We ran PET-OMat-S (machine-learned potential) on trigonal LaAuZnSb2 (space group P3m1, trigonal) and found that its shear modulus (Hill average) is 23.85 GPa, its Young's modulus (Hill average) is 61.75 GPa, its elastic constant C11 is 95.51 GPa, its elastic constant C12 is 34.21 GPa, its elastic constant C13 is 33.66 GPa and its elastic constant C33 is 64.75 GPa.
When trigonal GdCu18In9Ga8O36 (space group P-3m1, trigonal) is calculated with HSE06 hybrid DFT, the calculated band gap is 1.88 eV.
We ran r2SCAN meta-GGA on tetragonal HfCoIn5 (space group P4/mmm, tetragonal) and found that its interband ε2 (0.5 eV) is 35, its interband ε2 (0.75 eV) is 24, its interband ε2 (1 eV) is 28, its interband ε2 (1.25 eV) is 29, its interband ε2 (1.5 eV) is 25 and its interband ε2 (2 eV) is 22.
When monoclinic Sc6Si2Te3Se (space group C2/m, monoclinic) is calculated with r2SCAN meta-GGA, the calculated band gap is 0.00 eV.
When Sb on Si's site next to interstitial Cl in diamond cubic Si (space group Fd-3m) is calculated with HSE06 hybrid DFT (remark: Sb_Si–Cl_i(+2) is lower with its parts further apart), the binding energy (positive if they attract) (Fermi level at the valence band's top) is -0.45 eV and the binding energy (positive if they attract) (Fermi level at mid-gap) is -0.45 eV.
When orthorhombic MnPt2Al (space group Cmmm, orthorhombic) is calculated with HSE06 hybrid DFT (remark: not the ground state), the volume is 14.8 Å³ per atom.
We ran r2SCAN+rVV10 with HSE06 band edges on hexagonal actinium bromide (10-11) covered by orthorhombic chromium monoboride (010) (remark: this method failed a lab check: a barrier's change between two metals on one substrate) and found that its electron barrier is 1.62 eV and its hole barrier is 3.31 eV.
When orthorhombic barium metasilicate (biaxially strained by +1.2% in the (001) plane) is calculated with DFT (PBEsol), the median energy of the optical transitions is 10.65 eV, the energy relative to the unstrained cell is 1.590 meV/atom and the mean in-plane stress, positive in tension is 1.532 GPa.
When tetragonal LiBa4Ga5Se12 (space group P-421c, tetragonal) is calculated with revPBE, the lattice constant a is 14.036 Å and the lattice constant c is 6.654 Å. As measured, it has a = 13.591, c = 6.515 Å (93 K, diffraction).
When the monoclinic Ba2MgAl2As4(010) surface (space group C2/m, monoclinic) (4.0-Å-thick slab) is calculated with HSE06 hybrid DFT, the surface ionization energy is 3.95 eV.
We ran r2SCAN meta-GGA on tetragonal CaZn4Ge3 (space group P4/mmm, tetragonal) and found that its absorption of a small sphere in water (400 to 700 nm) is 8.8 μm²/μm³ and its absorption of a small sphere in water (700 to 1350 nm) is 3.6 μm²/μm³.
We ran r2SCAN with spin–orbit coupling on orthorhombic rubidium gallium tetrachloride (space group Pnma, orthorhombic) and found that its valence spin splitting is 0.00 meV, its valence spin splitting coefficient α is 0.00 eV Å, its conduction spin splitting is 0.00 meV and its conduction spin splitting coefficient α is 0.00 eV Å.